DFT results

Task: estimate the HSE result for an In substitutional on Cd in Cd3MgTe4 (space group Amm2) (site 2a at 0 0 0.5) (remark: further charges may be stable).
Answer: (0/+1) defect level above the top of the valence band 1.90 eV and (0/+1) defect level below the bottom of the conduction band 0.02 eV

Q: What does r²SCAN give for MnCoP2 (space group Pmc21)?
A: The net magnetic moment μ is 0.00 μB per atom.

Task: estimate the r2SCAN+rVV10 with HSE06 band edges result for a Pb substitutional on Bi in MgBi2Se4 (space group R-3m) (in the growth that favours it most).
Answer: ΔHf (EF = E_VBM + Eg/2) -0.01 eV

Q: What does r²SCAN give for CuLa5GeS4 (space group R3m) (remark: the magnetic order is undecided)?
A: The highest magnetic moment on any atom is 0.09 μ_B, the spontaneous magnetization is 0.02 T and the absolute DOS spin polarization at EF is 9 %.

Q: What does HISS give for gadolinium orthogallate (space group C2/m)?
A: The electron band mass is 0.40 m_0.

Task: estimate the r2SCAN+U result for Mn2Li3O5 (space group P-1).
Answer: hull distance 30 meV per atom and D_calc 4.04 g cm⁻³

Task: estimate the r²SCAN result for HgAsP (space group P3m1).
Answer: r2SCAN band gap without spin-orbit coupling 0.56 eV

Task: estimate the r²SCAN result for Zn2Co3Ti2 (space group R-3m).
Answer: formation enthalpy -0.18 eV atom⁻¹

Task: estimate the r2SCAN+rVV10 result for CeCsS2 (space group P63/mmc).
Answer: spontaneous magnetization 0.093 T

Q: What does PBE0 give for an O-site vacancy paired with a F substitutional on O in alpha-quartz silica (remark: F_O–v_O(+3) may not be converged)?
A: The Eb (> 0 is attractive) for F_O (q = +1) + V_O (q = +2) -> (F_O-V_O) (q = +3) is -0.80 eV.

Task: estimate the r²SCAN result for Ga3ZnLa (space group I4mm) (spin-orbit: if heavy).
Answer: 300 K resistivity of 8-nm-wide square nanowires from r2SCAN, corrected for spin-orbit interaction where applicable 45.7 μΩ cm

Task: estimate the r²SCAN result for LaYMgGa (space group F-43m) (remark: metallic, and in good metals electrons carry most of the heat).
Answer: ratio of bulk to shear moduli (K/G) 1.59, longitudinal speed of sound 4.27 km s⁻¹, sound velocity vT (shear mode) 2.50 km s⁻¹, mean acoustic wave velocity 2.77 km s⁻¹, Debye temperature TD 276 K and glass limit of κ_lat 0.58 W m-1 K-1

Q: What does r²SCAN give for Ti3AlCN (space group P-3m1)?
A: The theoretical band-gap energy is 0.00 eV.

Q: What does HSE give for Ca3BN3 (space group P4/mmm)?
A: The theoretical lowest direct bandgap is 1.432 eV.

Task: estimate the r2SCAN+rVV10 result for the CuPd(110)/PbF2(111) interface (remark: this method failed a lab check: a work of adhesion's change between two substrates).
Answer: ideal work of separation 0.81 J m-2, work of adhesion (capped at twice the metal surface energy) 0.81 J m-2 and Young–Dupré contact angle 126 degrees

Q: What does HSE12 give for Pd2AuAgSn4 (space group P-3m1) (+1.5% uniaxial strain along [0001], other dimensions held)?
A: The theoretical band-gap energy is 0.00 eV.

Q: What does HSE give for calcium hydride (space group P42/mnm)?
A: The average volume per atom is 15.8 Å^3/atom.
Experiment gives CaH2 (Pnma) a volume of 11.98 Å³/atom (diffraction).

Q: What does r2SCAN+U+rVV10 give for K2LiVBr6 (space group C2/m)?
A: The mean-field transition temperature TMF is 6.0 K, the Curie–Weiss temperature is -2.6 K, the spin wave (SW) bandwidth WSW is 2.3 meV, the maximum magnon velocity is 1.1 km s⁻¹ and the magnon velocity (minimum) is 0.08 km s⁻¹.

Task: estimate the GGA-PBEsol result for Sc2Sr3O5Te (space group P4/mmm).
Answer: lowest q = 0 optical phonon frequency ν_opt (minus sign if imaginary) -39.94 1/cm, relative permittivity εr (electronic contribution, averaged over directions) 5.201 and direction-averaged n(0) 2.281

Task: estimate the r²SCAN result for Ga5CuMg4 (space group I4).
Answer: ratio of absorption cross-section to particle volume for a small sphere suspended in water at wavelengths of 400 to 700 nm 8.4 μm²/μm³ and ratio of absorption cross-section to particle volume for a small sphere suspended in water at wavelengths of 700 to 1350 nm 3.2 μm²/μm³

Q: What does r2SCAN + SOC give for n-type carriers in Sn4GeTe5 (space group I4) (remark: The undoped crystal's own electrons and holes change the coefficient by 10 μV/K or more up to 10¹⁹ per cm³ at 600 K and up to 10²⁰ at 900 K, and the second set's often at heavier doping and lower temperature too. Those values, of which some even have their sign reversed, hang on the gap, and on giving electrons and holes the same relaxation time. r2SCAN usually makes a gap too narrow. HSE06 gives these bands a gap of 0.35 eV)?
A: The S at carrier concentration 1e+18 cm⁻³ and T = 900 K is 49 μV K⁻¹, the S at carrier concentration 1e+19 cm⁻³ and T = 900 K is -42 μV K⁻¹, the S at carrier concentration 1e+20 cm⁻³ and T = 900 K is -248 μV K⁻¹ and the S at carrier concentration 1e+21 cm⁻³ and T = 900 K is -148 μV K⁻¹.

Q: What does r²SCAN give for Ga2Ni6Nd3 (space group Im-3m)?
A: The reflectance (λ = 450 nm) is 52 %, the reflectance (λ = 550 nm) is 66 %, the reflectance (λ = 633 nm) is 70 % and the reflectance (λ = 650 nm) is 70 %.

Q: What does r2SCAN with HSE06 band edges give for the PtCoO2/6H-SiC(000-1) interface (remark: this method failed its lab check)?
A: The n-type SBH is 1.81 eV and the p-type SBH is 1.10 eV.

Task: estimate the r²SCAN result for Ru2Ca2O7 (space group Ima2).
Answer: hull distance 0.0 meV per atom, E_coh per atom 5.31 eV atom⁻¹ and D_calc 4.91 g cm⁻³

Q: What does r2SCAN+rVV10 give for BiPbCsS3 (space group P21/m)?
A: The average volume per atom is 29.3 Å^3/atom.

Q: What does r²SCAN give for BaRhSn2 (space group Cmcm)?
A: The CIE L* is 68, the CIE a* is 0.00, the b* is -3 and the chroma C* is 4.

Q: What does r²SCAN give for Mg4BaGeSi2 (space group P4/mmm)?
A: The N(E) within ~0.2 eV of EF is 0.118 states/eV per atom, the G_VRH is 47.46 GPa, the modulus of elasticity (Hill average) is 110.6 GPa, the C11 is 119.1 GPa, the C12 is 21.77 GPa and the C13 is 26.47 GPa.

Q: What does GGA-PBEsol give for GeGa2O4 (space group Ama2) (+1% biaxial strain in the (010) plane)?
A: The lowest q = 0 optical phonon frequency ν_opt (minus sign if imaginary) is 37.73 1/cm, the relative permittivity εr (electronic contribution, averaged over directions) is 3.909 and the direction-averaged n(0) is 1.977.

Q: What does r2SCAN+rVV10 give for germanium ditelluride (space group Fdd2)?
A: The B0 is 18 GPa.

Q: What does LC-ωPBE give for AgCNS (space group C2/c) (-1.5% biaxial strain in the (100) plane)?
A: The theoretical lowest direct bandgap is 8.871 eV.

Q: What does r²SCAN give for silver hexafluoroantimonate (space group R-3)?
A: The average volume per atom is 15.8 Å^3/atom.
As measured, AgSbF6 (Ia-3) has a volume of 14.70 Å³/atom (diffraction).

Task: estimate the r²SCAN result for SrCuVO5H (space group P212121).
Answer: elastic modulus c11 175 GPa, elastic modulus c12 63.5 GPa, elastic modulus c13 45.5 GPa, elastic modulus c22 141 GPa, elastic modulus c23 38.8 GPa and elastic modulus c33 92.7 GPa